The first ionization energy of Ba is 503 kJ/mol. The first ionization energy of the B atom is 801 kJ/mol. What is the first ionization energy of Sm? It is 545 kJ/mol. The measured first ionization energy of Ni is 737 kJ/mol. The first ionization energy of the Lr atom is 479 kJ/mol. As has a first ionization energy of 944 kJ/mol. The first ionization energy of the Ti atom is 659 kJ/mol. In the gas phase, Sr has a first ionization energy of 549 kJ/mol as a free atom. The first ionization energy of Y is 600 kJ/mol. For Nb, the first ionization energy is 652 kJ/mol.